DFT results

When the (110) surface of NaMnGe2O6 (space group C2/c) (ending in O over MnO) is calculated with r²SCAN+U, the empty surface states below conduction bottom is 0.29 eV and the tensile surface stress averaged over directions is 1.1 N/m.
When SnAu₂Ba₂P (space group No. 187) is calculated with r2SCAN meta-GGA, the nearest neighbours (Au–P) is 2.65 Å, the nearest neighbours (Au–Sn) is 2.65 Å and the nearest neighbours (Ba–Au) is 3.45 Å.
When a (001) slab of WTa₂C₃ (space group No. 139) (13.2 Å thick) is calculated with r²SCAN+rVV10, the surface energy is 1.70 J/m2.
We ran r2SCAN meta-GGA on Zn₅Au₇Ca (space group No. 44) (remark: metallic, and in good metals electrons carry most of the heat) and found that its bulk over shear modulus is 5.99, its longitudinal sound speed is 3.24 km/s, its transverse sound speed is 1.20 km/s, its mean sound speed is 1.36 km/s, its Debye temperature is 157 K and its minimum lattice thermal conductivity is 0.47 W/(m K).
When SnIn₄BiS₈ (space group No. 160) is calculated with r²SCAN+rVV10, the nearest neighbours (In–S) is 2.55 Å, the nearest neighbours (Sn–S) is 2.63 Å and the nearest neighbours (Bi–S) is 2.84 Å.
We ran r²SCAN with spin–orbit coupling on Al₂BiTe₄ (space group No. 126) and found that its valence spin splitting is 0.00 meV, its valence spin splitting coefficient α is 0.00 eV Å, its conduction spin splitting is 0.00 meV and its conduction spin splitting coefficient α is 0.00 eV Å.
We ran r²SCAN+U on CoNiGeO₄ (space group No. 74) and found that its elastic constant (C11) is 314 GPa, its elastic constant (C12) is 134 GPa, its elastic constant (C13) is 149 GPa, its elastic constant (C22) is 321 GPa, its elastic constant (C23) is 156 GPa and its elastic constant (C33) is 301 GPa.
When the H–vacancy complex (Hᵢ–v_F) in CaF₂ (space group No. 225) is calculated with r2SCAN meta-GGA, the metastable transition level above valence band (+2/+1) is 4.63 eV.
When CsI₃ (space group No. 62) is calculated with r²SCAN and r²SCAN+rVV10, the static dielectric constant is 7.2.
When In₄Pt₂Mg (space group No. 166) is calculated with r2SCAN meta-GGA, the unscreened plasma energy of free electrons is 5.80 eV, the least unscreened plasma energy over polarisations is 3.79 eV, the lowest plasmon is 12.75 eV, the plasmonic quality −ε1/ε2 at 633 nm is 1.2, the sunlight absorbed by an opaque piece is 27 % and the daylight through a 10 nm film is 40 %.
When CoP₄O₁₁ (space group No. 14) is calculated with HSE06 hybrid DFT, the sizes of the largest moments within atomic spheres (Co) is 2.67 μB.
When the WC(10-10)/Cu₂S(101) interface is calculated with r²SCAN+rVV10, the shortest distance across is 1.79 Å and the interface dipole is 0.87 eV.
We ran DFT (PBEsol) on Al₅Ti₄Pt (space group No. 83) (uniaxial strain ε = +1.2% along [001]) and found that its density of states within about 0.2 eV of the Fermi level is 0.598 states/eV per atom, its energy relative to the unstrained cell is 0.362 meV/atom and its uniaxial stress, positive in tension is 0.774 GPa.
We ran SevenNet-0 (machine-learned potential) on CrCoTlO₆ (space group No. 149) and found that its bulk modulus is 100 GPa.
When Ag15AuIn4 (space group P4/mmm) is calculated with r2SCAN meta-GGA, the states at Fermi level with spin-orbit coupling is 0.29 per eV per atom.
We ran r²SCAN+rVV10 with HSE06 band edges on F on Se's site in rhombohedral Bi2Se3 (space group R-3m) (site 6c at 0 0 0.21, in the growth that favours it most) (remark: further charges may be stable) and found that its formation energy with Fermi level at valence band top (charge +1) is 0.10 eV, its formation energy with Fermi level at valence band top (charge 0) is 0.92 eV and its formation energy with Fermi level at valence band top (charge -1) is 2.41 eV.
When P63mc BeO(10-10) on P312 SrGeTeO6(11-20) is calculated with r²SCAN+rVV10 with HSE06 band edges, the valence offset (film less substrate) is 1.17 eV and the conduction offset (film less substrate) is 5.52 eV.
When an Al-on-Zr substitution (AlZr) in pyrochlore-type Zr₂La₂O₇ (at the defect's most favorable μ limit) is calculated with r²SCAN with HSE06 band edges, the formation energy with Fermi level in mid gap is 0.95 eV.
When Pt₆NiFe (space group No. 123) is calculated with r2SCAN meta-GGA, the mean Bader charge (Fe) is 1.05 e, the mean Bader charge (Ni) is 0.52 e and the mean Bader charge (Pt) is -0.26 e.
When TiFe₄Bi₄SrO₁₅ (space group No. 8) is calculated with r2SCAN meta-GGA, the mean field temperature is 558 K, the Curie Weiss temperature is -618 K, the magnon bandwidth is 77 meV and the fastest magnon speed is 19 km/s.
We ran HSE06 hybrid DFT on TiLi₂TeO₆ (space group No. 34) and found that its calculated band gap is 4.33 eV. Experimentally, it has a band gap of 3.67 eV.
We ran r²SCAN with spin–orbit coupling on n-type conduction in CdCN₃H₆Br₃ (space group No. 15) and found that its Seebeck coefficient at 900 K (doping 1e+18 per cm³) is -545 μV/K, its Seebeck coefficient at 900 K (doping 1e+19 per cm³) is -348 μV/K and its Seebeck coefficient at 900 K (doping 1e+20 per cm³) is -166 μV/K.
When MgB₂O₄ (space group No. 60) is calculated with r2SCAN meta-GGA, the vibrational free energy (50 K) is 114 meV/atom, the vibrational free energy (100 K) is 113 meV/atom, the vibrational free energy (200 K) is 108 meV/atom, the vibrational free energy (298 K) is 97 meV/atom, the vibrational free energy (600 K) is 36 meV/atom and the vibrational free energy (1000 K) is -92 meV/atom.
We ran r2SCAN meta-GGA on Zr3Pt2In3 (space group P-62m) and found that its width of hyperbolic range is 0.00 eV and its mean interband ε2 from 800 to 2500 nm is 40.